First-principles data

At the r2SCAN level, Au1 Ir1 Ti2 [P4/mmm, tetragonal] shows an interband part of Im ε(ω) at a photon energy of 0.5 eV of 80, an interband part of Im ε(ω) at a photon energy of 0.75 eV of 51, an interband part of Im ε(ω) at a photon energy of 1 eV of 32, an interband part of Im ε(ω) at a photon energy of 1.25 eV of 28, an interband part of Im ε(ω) at a photon energy of 1.5 eV of 24 and an interband part of Im ε(ω) at a photon energy of 2 eV of 19.
At the r2SCAN level, Au1 Ba3 Pd1 [Amm2, orthorhombic] shows a DOS(EF) of 0.72 per eV per atom.
At the r2SCAN level, the (110) surface of TaNb6W3 [P21/m] shows a work function of 3.82 eV.
According to HSE06+SOC, the InGaP (In content 43.75%)/AlAsP (P content 18.75%) heterojunction (substrate: In0.4375Ga0.5625P(001)) has a conduction band offset ΔEc (positive if lower in the first layer) of -0.166 eV, a valence band offset ΔEv (positive if lower in the second layer) of 0.158 eV, a calculated Eg(first layer) of 1.994 eV and a calculated Eg(second layer) of 1.986 eV.
At the r2SCAN+rVV10 level, C24H18CuN2O8 [P-1, triclinic] shows a calculated Eg^dir of 1.22 eV.
At the r2SCAN level, Au2 Ga2 Sc5 [Cmce, orthorhombic] shows a color coordinate L* of 76, a CIELAB a* (+ red, − green) of 3, a yellowness (b*) of 5 and a CIELAB chroma C* of 6.
At the r2SCAN+rVV10 level, PdPtTe3 [R-3m] shows a rigidity modulus of 34 GPa and an elastic modulus (E) of 87 GPa.
At the HSE06 level, Ag4 F1 S2 [Cmcm, orthorhombic] shows a calculated electronic band gap of 0.00 eV.
According to r2SCAN, Na2HPO3 [P21/c] has an electron Fröhlich coupling constant of 6.44, a Fröhlich electron-phonon coupling parameter for holes of 11.7 and an average LO phonon energy of 49 meV.
According to r2SCAN+rVV10 with HSE06 band edges, cubic AlAs(110) covered by cubic Rb2Se(110) has a valence band offset ΔEv (positive if lower in the substrate) of -1.11 eV and a conduction band offset ΔEc (positive if lower in the substrate) of -0.46 eV.
According to r2SCAN, MgIr2Sn [P4/mmm] has a Fermi-level DOS including spin-orbit effects of 0.32 per eV per atom.
At the r2SCAN level, Nb5 Rh1 [Cmmm, orthorhombic] shows a free-carrier plasma energy without interband screening of 5.79 eV, a lowest bare plasma energy over all polarisations of 5.50 eV, a lowest volume plasmon energy Ep of 10.93 eV, a −ε′/ε″ (633 nm) of 0.55, a solar-weighted absorptance of an optically thick sample of 30 % and a visible light transmission (VLT) through a 10 nm film of 17 %.
At the HSE06 level, O12 P3 W2 [P21/c, monoclinic] shows a magnitude of the largest W magnetic moment within atomic spheres of 0.93 Bohr magnetons.
According to r2SCAN, Ir1 Ni1 Y2 [Amm2, orthorhombic] has a rigidity modulus of 34.2 GPa, an elastic modulus (E) of 91.8 GPa, a ν of 0.34, a theoretical density of 8.54 g/cc, a bulk modulus (K) of 96.1 GPa and an elastic anisotropy (universal index) of 0.52.
At the r2SCAN+rVV10 level, Al1 Fr1 S3 [P21/c, monoclinic] shows an electric field gradient Vzz at Fr of -8.84 ×10²¹ V/m², a francium electric field gradient (EFG) asymmetry parameter of 0.74, an electric field gradient Vzz at Al of 0.86 ×10²¹ V/m², an aluminum electric field gradient (EFG) asymmetry parameter of 0.76, a size of the Al NMR quadrupolar coupling CQ of 3.05 MHz and a highest nuclear quadrupole resonance frequency of aluminum of 0.839 MHz.
According to PBEsol, the (11-20) surface of V2AlC [R3m] (7.2 Å film) has a work function of 3.75 eV.
According to r2SCAN+rVV10 with HSE06 band edges, the point defect Vac(In) in As1 In1 S3 [Cmc21, orthorhombic] (remark: further charges may be stable) has a zero-phonon line for electron capture in charge state +2 of 1.00 eV, a reorganization energy for electron capture by the q = +2 defect of 0.29 eV, an average phonon energy for electron capture in charge state +2 of 34 meV, a lower-bound estimate of the Huang–Rhys parameter S for electron trapping in charge state +2 of 8.5, a classical energy barrier to non-radiative electron capture by the defect in charge state +2 of 0.44 eV and a PL peak position for radiative electron capture by the +2 charge state of 0.71 eV.
According to r2SCAN, HfSiO4 [I41/amd] has an average linear coefficient of thermal expansion (CTE) at 100 K of 0.9 ×10⁻⁶ K⁻¹, an average linear coefficient of thermal expansion (CTE) at 200 K of 2.0 ×10⁻⁶ K⁻¹, an average linear coefficient of thermal expansion (CTE) at room temperature of 2.8 ×10⁻⁶ K⁻¹, an average linear coefficient of thermal expansion (CTE) at 400 K of 3.4 ×10⁻⁶ K⁻¹, an average linear coefficient of thermal expansion (CTE) at 500 K of 3.7 ×10⁻⁶ K⁻¹ and an average linear coefficient of thermal expansion (CTE) at 700 K of 4.1 ×10⁻⁶ K⁻¹. Measurements on it find a linear thermal expansion coefficient of 3.6 10⁻⁶/K (298 to 1573 K, XRD).
At the r2SCAN level, Ir2 Sn1 Y2 [Immm, orthorhombic] shows an interband part of Im ε(ω) at a photon energy of 3 eV of 16 and an interband part of Im ε(ω) at a photon energy of 5 eV of 8.5.
At the PBEsol level, the point defect In(Cd) (site 3 of 6) in Cd3 S1 Se2 [P3m1, trigonal] (1 out of 18) shows a substitution energy of 0.69 eV.
According to vdW-DF, Pb2Se3 [R-3c] (-1% biaxial strain in the (0001) plane) has a density of electronic states g(E) within roughly 0.2 eV on either side of the Fermi level of 0.887 states/eV per atom.
At the r2SCAN level, N1 Zr3 [R-3c, rhombohedral] shows a volume per atom of 18.2 Å^3/atom.
According to r2SCAN, Ca4O3F2 [C2/m] (at 600 K) has a third- to second-order force ratio F3/F2 in percent at classical thermal displacements of 24, a Γ_4ph as a percentage of Γ_total for heat-carrying phonons of 11 and a percent of lattice heat conduction due to interband phonon tunneling of 14.
According to a dielectric-dependent hybrid+SOC, the LaScO3/Y0.5Bi0.5InO3 heterojunction (substrate: LaInO3(001)) (remark: this method failed a lab check: barrier for electrons) has a conduction band offset ΔEc (positive if lower in the first layer) of -1.364 eV.
At the HSE06 level, the point defect Al(Zn) in Ca1 O2 Zn1 [Pna21, orthorhombic] shows a trap level Et − Ev (+1/0) of 3.77 eV and a trap depth Ec − Et (+1/0) of 0.07 eV.
According to r2SCAN+rVV10, the orthorhombic SrH2(100)/cubic C(110) interface has a minimum distance across the interface d_min of 1.10 Å.
At the HSE06 level, Se7 Sr5 [P-1, triclinic] shows a calculated electronic band gap of 2.49 eV.
At the r2SCAN level, Ag1 As1 O4 [C2/c, monoclinic] shows a single-crystal elastic constant C44 of 15.2 GPa, a single-crystal elastic constant C55 of 42.6 GPa, a single-crystal elastic constant C66 of 24.3 GPa, a single-crystal elastic constant C15 of -17.6 GPa, a single-crystal elastic constant C25 of 10.4 GPa and a single-crystal elastic constant C35 of -13.4 GPa.
At the r2SCAN+rVV10 shifted to the HSE06 gap level, F8 Pu1 Rb1 Sn2 [P2/m, monoclinic] shows a RI (589 nm, ⊥ bc plane) of 1.65, a n (E ∥ b, λ = 589 nm) of 1.65 and an index of refraction for c-polarized light (589 nm) of 1.73.
At the r2SCAN level, IrPSe [Pca21] shows an electronic contribution to the dielectric constant of 14.2, an ε_ion of 3.12, an optical refractive index of 3.77, a birefringence Δn of 0.075, a normal-incidence reflectivity from ε∞ of 0.337 and a high-frequency polarizability α∞ of 9.66 Å³ per formula unit.
According to r2SCAN, Ca6 K2 O15 Si4 [P2/c, monoclinic] has a shortest Si–O distance of 1.59 Å, a shortest Ca–O distance of 2.24 Å and a shortest K–O distance of 2.71 Å.
At the r2SCAN+U level, Li1 Mo2 O4 [Imma, orthorhombic] shows a magnetization M of 0.00 μB/atom.